{"formula": "Cd2Mn3O8", "sg": "C2/m", "xc": "PBE", "density [g/cm³]": 5.72, "energy above competing phases [meV/atom]": -38, "cohesive energy [eV/atom]": 4.48}
{"formula": "Ga2NP", "sg": "P-4m2, #115", "xc": "PET-OMAD-S (machine-learned potential)", "remark": "without LO-TO splitting", "top optical phonon [cm⁻¹]": 511}
{"formula": "kappa-carbide AlCFe3", "xc": "PBE", "net moment [μB per atom]": 0.62}
{"formula": "barium iron oxide (Ba2FeO3)", "sg": "P2_1/c, #14", "xc": "HSE06", "calculated least direct gap [eV]": 3.46, "density [g/cm³]": 5.38}
{"formula": "PtSeTe", "sg": "P-3m1, #164", "case": "ordered, space group P-3m1, 50% unlike pairs", "xc": "PBE+D3(BJ)", "density of states within about 0.4 eV of the Fermi level [states/eV per atom]": 0.371}
{"formula": "Tm3Rh2In4", "sg": "P-6", "xc": "PBE", "density [g/cm³]": 9.74, "energy above competing phases [meV/atom]": -34, "states at Fermi level [per eV per atom]": 0.61}
{"formula": "alpha-aluminum trifluoride", "xc": "PBEsol", "bulk modulus [GPa]": 41, "experiment": "bulk modulus = 53.06 GPa (powder, 295 K, diamond-anvil X-ray diffraction)"}
{"formula": "ordered Ga0.5Al0.5As", "sg": "P3m1, #156", "xc": "r2SCAN+rVV10", "energy of formation [eV per atom]": -0.52}
{"formula": "KAlAs2", "sg": "P42/mnm", "xc": "r2SCAN+rVV10", "energy of formation [eV per atom]": -0.59}
{"formula": "barium beryllium hydride (Ba2BeH6)", "sg": "Fm-3m, #225", "xc": "r2SCANh", "volume [Å³ per atom]": 12.7}
{"formula": "magnesium zinc oxide (MgZn2O3)", "sg": "P3m1, #156", "xc": "LDA", "static permittivity": 7.8}
{"formula": "europium iridium gallium carbide (Eu2Ir2GaC)", "sg": "Immm, #71", "xc": "r2SCAN", "net moment [μB per atom]": 2.27}
{"formula": "sodium niobium oxide", "sg": "R3c, #161", "xc": "a switching path (energies and Berry phases in r2SCAN)", "ideal switching field [MV/cm]": 4.0}
{"formula": "zincblende zinc(II) selenide", "xc": "LDA", "calculated band gap [eV]": 1.21, "experiment": "band gap = 2.69 eV (bulk, UV-Vis absorption)"}
{"formula": "B1 strontium sulphide", "case": "under biaxial strain of +2.4% in the (001) plane", "xc": "PBE", "hole mass (harmonic mean over directions) [m_e]": 0.536}
{"formula": "sodium iridium oxide (Na2IrO4)", "sg": "P2/c, #13", "xc": "r2SCAN", "volume [Å³ per atom]": 14.6}
{"formula": "BaThO3", "sg": "Pm-3m", "xc": "DD-r2SCANH with spin-orbit coupling", "excess of the least direct gap over the band gap by DD-r2SCANH [eV]": 0.00}
{"formula": "lithium calcium tantalum oxide (Li2CaTa2O7)", "sg": "I4/mmm, #139", "xc": "HSE06", "calculated band gap [eV]": 3.66}
{"formula": "B2NP", "sg": "P3m1", "case": "+1.5% biaxial strain in the (0001) plane", "xc": "PBEsol", "strain normal to the (0001) plane [%]": -0.263}
{"formula": "CoGeO3", "sg": "Fdd2", "xc": "r2SCAN+U", "density [g/cm³]": 5.66, "energy above competing phases [meV/atom]": 107}
{"formula": "Ta3Ga2 intermetallic", "sg": "P4/mbm, #127", "xc": "r2SCAN+rVV10", "energy of formation [eV per atom]": -0.38}
{"formula": "thulium manganese germanide (TmMn6Ge6)", "sg": "P6/mmm, #191", "xc": "r2SCAN", "energy of formation [eV per atom]": -0.30}
{"formula": "wurtzite aluminum nitride", "xc": "PBEsol", "lattice constant a [Å]": 3.115, "lattice constant c [Å]": 4.989, "density [g/cm³]": 3.248, "mean distance to the nearest neighbour [Å]": 1.893, "shortest distance from Al to its first shell of neighbours [Å]": 1.893, "longest distance from Al to its first shell of neighbours [Å]": 1.905, "experiment": "a = 3.111, c = 4.974 Å (hexagonal, ceramic, after sintering at 4.95 GPa and 1700 C, X-ray diffraction), density = 3.26 g/cm³ (wurtzite, 300 K)"}
{"formula": "thallium yttrium sulfide (TlYS2)", "sg": "R-3m, #166", "xc": "WC", "remark": "without LO-TO splitting", "top optical phonon [cm⁻¹]": 271}
{"formula": "bcc rubidium", "case": "under biaxial strain of +1.6% in the (111) plane", "xc": "MACE-MPA-0 (machine-learned potential)", "volume [Å³ per atom]": 89.5, "experiment": "unstrained Rb (Im-3m): volume = 87.10 Å³/atom (5 K, diffraction)"}
{"formula": "BrCsO3", "sg": "R3m, #160", "xc": "r2SCAN", "volume [Å³ per atom]": 20.1}
{"formula": "potassium palladium selenide (KPd2Se3)", "sg": "P-3m1, #164", "xc": "optB86b-vdW", "net moment [μB per atom]": 0.00}
{"formula": "PdAgBe4 intermetallic", "sg": "F-43m, #216", "xc": "PBEsol with the coupling to phonons", "Sommerfeld coefficient γ [mJ/(mol K²)]": 4.60}
{"formula": "Ge3Pt5Si2Ti5", "sg": "R3m, #160", "xc": "PBEsol", "calculated band gap [eV]": 0.89}
{"formula": "β-cristobalite SiO2", "sg": "I-42d", "case": "+2% uniaxial strain along [001]", "xc": "Vashishta (force field)", "energy relative to the unstrained cell [meV/atom]": 0.850, "uniaxial stress, positive in tension [GPa]": 0.958}
{"formula": "Na2Pd3AgIn2 intermetallic", "sg": "P-4m2, #115", "xc": "r2SCAN", "energy of formation [eV per atom]": -0.31}
{"formula": "aluminium arsenate", "sg": "I-4, #82", "xc": "r2SCAN", "density [g/cm³]": 2.82, "energy above competing phases [meV/atom]": 13, "cohesive energy [eV/atom]": 5.13, "experiment": "AlAsO4 (P3121): density = 3.25 g/cm³"}